| Crystal | Symmetry | Case | Method | Debye temperature from elastic wave velocities [K] | lab value |
|---|---|---|---|---|---|
| TiVCN | P3m1 | - | DFT-PBEsol | 829.1 | - |
| BGaP2 | P-4m2 | - | DFT-PBEsol | 618.6 | - |
| AuAlGa | R-3m | 2 + 2 superlattice | DFT-PBEsol | 233.5 | - |
| NbTa | Pm-3m | - | DFT (LDA) | 253.7 | NbTa (alloy, Im-3m): Debye temperature 239 K (calorimetric, T³ term of normal-state heat capacity) |